DFT results

revTPSS predicts that orthorhombic YF3 (space group Pnma) has a mean atomic volume of 12.1 Å3/atom. Experimentally, YF3 (Pnma) has a volume of 11.96 Å³/atom (diffraction).

r²SCAN predicts that SnIr2Mg (space group Fm-3m) has an intensity reflection coefficient at 450 nm of 51 %, an intensity reflection coefficient at 550 nm of 46 %, an intensity reflection coefficient at 633 nm of 47 % and an intensity reflection coefficient at 650 nm of 48 %.